DFT results

| Crystal | Symmetry | Case | Functional | Remark | Result | measured |
|---|---|---|---|---|---|---|
| monoclinic Ni5Rh2Pt5 | C2/m, monoclinic | - | r²SCAN | - | G-modulus 97.0 GPa; Young's modulus E 256 GPa; Poisson's coefficient ν 0.32; density ρ 15.3 g cm⁻³; bulk modulus B 235 GPa; A^U 0.60 | - |
| orthorhombic ordered ScIn0.5Al0.5 | Cmmm, orthorhombic | - | r²SCAN | - | ε1 at 633 nm 1.9; optical dielectric constant (imaginary part, 633 nm) 17 | - |
| cubic Mo3Ru | Pm-3n, cubic | Ag_Ru, 1/8 substitution | r²SCAN | - | average DOS within approximately ±0.4 eV of the Fermi level 1.017 states/eV per atom | - |
| beta-K2CO3 | C2/c, monoclinic | - | r2SCAN with HSE06 band edges | only lower bounds | n-type doping limit (E_CBM − EF) 0.81 eV | - |
| orthorhombic CaPdPt2O6 | Cmmm, orthorhombic | - | r2SCAN shifted to the HSE06 gap | - | long-wavelength index of refraction 2.72; optical dielectric constant 7.41; 589 nm refractive index 3.03; optical anisotropy Δn in the long-wavelength limit 0.108; Δn at 589 nm 0.266; absorption threshold for vertical transitions at α = 1 μm⁻¹ 2.24 eV | - |
| trigonal SnB2O3F2 | P31m, trigonal | - | HSE | - | calculated Eg 5.81 eV | band gap 5.1 eV (powder, UV-vis reflectance) |
| V4C3 | R-3m | (11-20) surface, 7.2 Å film | GGA-PBEsol | - | work function Φ 3.96 eV | - |
| CaMgPdAg | F-43m | - | r²SCAN | - | Ca–Ag nearest-neighbor distance 2.97 angstrom; Ca–Pd nearest-neighbor distance 2.97 angstrom; Mg–Pd nearest-neighbor distance 2.97 angstrom | - |
| trigonal KNaTeO3·3H2O | P31c, trigonal | T = 300 K | r²SCAN | - | frequency ω at which the normalized cumulative κL of 100 nm grains reaches 50% 42 cm⁻¹ | - |
| orthorhombic Hf3Ta2NbC6 | Pmm2, orthorhombic | - | r2SCAN+rVV10 | - | average DOS within approximately ±0.4 eV of the Fermi level 0.244 states/eV per atom | - |
| monoclinic BaCu2InSe3S | Cm, monoclinic | ε_[010] = -4.5%, uniaxial | r²SCAN | - | maximum distance from Ba to its first-shell neighbors 3.524 angstrom; mean ε_trans 2.136 % | - |
| rhombohedral Zn3GaAlSe6 | R3, rhombohedral | Mg_Al | r2SCAN with HSE06 band edges | further charges may be stable | acceptor ionization energy (0/-) 0.45 eV; (0/-) defect level below the bottom of the conduction band 2.13 eV | - |
| orthorhombic Hf2TaVGe2 | Immm, orthorhombic | - | r²SCAN | - | V–Ge nearest-neighbor distance 2.65 angstrom; Ta–V nearest-neighbor distance 2.67 angstrom; Hf–Ge nearest-neighbor distance 2.75 angstrom | - |
| rhombohedral SiBO3 | R3, rhombohedral | - | r²SCAN | - | magnetic moment per atom 0.00 μB/atom | - |
| orthorhombic Zr5Pd9P7 | Amm2, orthorhombic | (011) surface, top layer a half-occupied layer of P, then Pd | r²SCAN | - | averaged surface energy E_surf 1.49 J/m2; average of the principal surface stresses (mean of both faces, tension positive) 1.9 N/m | - |
| monoclinic GdAtCl2 | C2/m, monoclinic | - | r2SCAN+rVV10 | - | average Bader volume of Gd 17.2 Å^3; average Bader volume of At 56.6 Å^3; average Bader volume of Cl 34.1 Å^3 | - |
| monoclinic ordered AgTe0.5S1.5 | Cc, monoclinic | Vac_S, Wyckoff position 4a at (0.26, 0.46, 0.68), chemical potentials most favourable to the defect | r2SCAN with HSE06 band edges | further charges may be stable | formation energy ΔEf with the Fermi level at the center of the bandgap 0.72 eV | - |
| monoclinic K2GeSe2 | P21/m, monoclinic | - | r2SCAN+rVV10 | - | formation energy per atom -1.02 eV atom⁻¹ | - |
| HgTlAlSeTe3 | P1 | - | DD-RSH-CAM | - | calculated Eg 1.22 eV | - |
| monoclinic ordered Zr0.5Ti0.5S3 | Pm, monoclinic | - | r2SCAN+rVV10 | - | G-modulus 26.4 GPa; Young's modulus E 65.8 GPa; Poisson's coefficient ν 0.25; density ρ 3.48 g cm⁻³; bulk modulus B 38.3 GPa; A^U 2.5 | - |
| monoclinic Ti2VN3 | P21/m, monoclinic | (010) surface, 5.9 Å thick film | GGA-PBEsol | - | average DOS within approximately ±0.2 eV of the Fermi level 0.611 states/eV per atom | - |
| α-YSF | P4/nmm | holes | r2SCAN with spin–orbit coupling | - | peak thermoelectric power factor per relaxation time at room temperature 11 ×10¹⁰ W/(m K² s); peak thermoelectric power factor per relaxation time at 600 K 34 ×10¹⁰ W/(m K² s); peak thermoelectric power factor per relaxation time at 900 K 58 ×10¹⁰ W/(m K² s) | - |
| monoclinic ordered Ba0.5Sr0.25Ca0.25Se | P2/m, monoclinic | T = 600 K | r2SCAN+rVV10 | - | median mean free path of heat-carrying phonons 18 nm; median group velocity vg of the heat carriers 2.0 km s⁻¹; median relaxation time of heat-carrying phonons 8.6 ps | - |
| triclinic Rb2Ag2F7 | P-1, triclinic | - | r²SCAN | - | magnetic moment per atom 0.00 μB/atom | - |
| glassy silicon magnesium oxide (Si0.95Mg0.05O1.95) | - | - | r2SCAN+rVV10 | a learned potential made the glass | ion-clamped dielectric constant 2.17; ε(0) 4.09 | - |
| TlOsO3 | P1 | - | r²SCAN | - | volume 14.0 Å^3/atom | - |
| α-CaF2 | - | O_F-Vac_Ca complex | HSE | the host may rearrange around O_F–v_Ca(-1); O_F–v_Ca can rearrange into a lower defect; another spin is within 0.1 eV | total magnetic moment in charge state -1 0 Bohr magnetons | - |
| trigonal Y2Rh12Si7 | P-3, trigonal | Si 2p core level, reference: silicon, in space group 227 | r²SCAN | - | binding energy with respect to EF 98.86 eV; chemical shift of the core level 0.07 eV; ΔBE (initial-state contribution) 0.23 eV; final-state screening contribution to the chemical shift -0.16 eV | - |
| monoclinic CsGeVI6 | C2, monoclinic | - | r2SCAN with spin–orbit coupling | - | orbital moment of V with magnetisation in the [1 0 0.05] direction -0.068 Bohr magnetons | - |
| SrAu9Zn3 | C2/m | - | r²SCAN | - | optical reflectivity R at 450 nm 63 %; optical reflectivity R at 550 nm 72 %; optical reflectivity R at 633 nm 75 %; optical reflectivity R at 650 nm 75 % | - |
| Hf2ZrPd4P4 | Pm | - | r²SCAN | - | hafnium 5d occupation number per atom 3.0; EF-referenced center of mass of the occupied Hf 5d partial DOS -3.41 eV; zirconium 4d occupation number per atom 3.1; EF-referenced center of mass of the occupied Zr 4d partial DOS -3.26 eV; palladium 4d occupation number per atom 9.2; EF-referenced center of mass of the occupied Pd 4d partial DOS -4.00 eV | - |
| monoclinic CaMg2Ga2N4 | Cm, monoclinic | - | r²SCAN | - | Ga–N nearest-neighbor distance 1.91 angstrom; Mg–N nearest-neighbor distance 2.01 angstrom; Ca–N nearest-neighbor distance 2.58 angstrom | - |